Calculated properties

Ba3CoNb2O9 (space group P-3m1) by v2-sregTM -> average DOS within approximately ±0.4 eV of the Fermi level 0.236 states/eV per atom, spin polarisation in the vicinity of the Fermi level -99.26 %, maximum local spin moment 2.643 μB; vs experiment: ordered moment 1.02 μB (for Co, 0.244 K, neutron powder diffraction)
Ti₃S (space group Cmcm) by DFT-PBEsol -> average DOS within approximately ±0.4 eV of the Fermi level 0.827 states/eV per atom
YHfIr₂ (space group P4/mmm) by OFR2 -> average DOS within approximately ±0.4 eV of the Fermi level 0.645 states/eV per atom
Au₃Cd₂AsO₆ (space group C2/m), on the lattice of Ag3Cd2AsO6 by DFT (LDA) -> average DOS within approximately ±0.4 eV of the Fermi level 0.190 states/eV per atom